DFT results

YCuZnAl2 [I4mm] was studied in LDA (remark: doubtful: it includes the strain energy of another functional's geometry), where its E_f equals -0.47 eV/atom.
Within r2SCAN+rVV10, C19H14O3 [P-1] is found to have an E_f of -0.14 eV/atom.
Within r²SCAN, CsPbO2 [C2] is found to have an E_f of -1.12 eV/atom.
Within PET-OMAD-S (machine-learned potential), SrAg2SeTe [P3m1] is found to have an E_f of -0.77 eV/atom.
Within r²SCAN, Ag3Au8In [P2/m] is found to have an E_f of -0.09 eV/atom.
Within r2SCAN+rVV10, C13H10BrN3O2 [P-1] is found to have an E_f of -0.11 eV/atom.
Within r2SCAN+rVV10, CoGeS4 [P1] is found to have an E_f of -0.41 eV/atom.
In the lab, PdGa (P213) shows a formation enthalpy of -143 kJ/mol, or -0.742 eV per atom (by high-temperature direct synthesis calorimetry). PdGa [P213] was studied in r2SCAN0, where its E_f equals -0.82 eV/atom.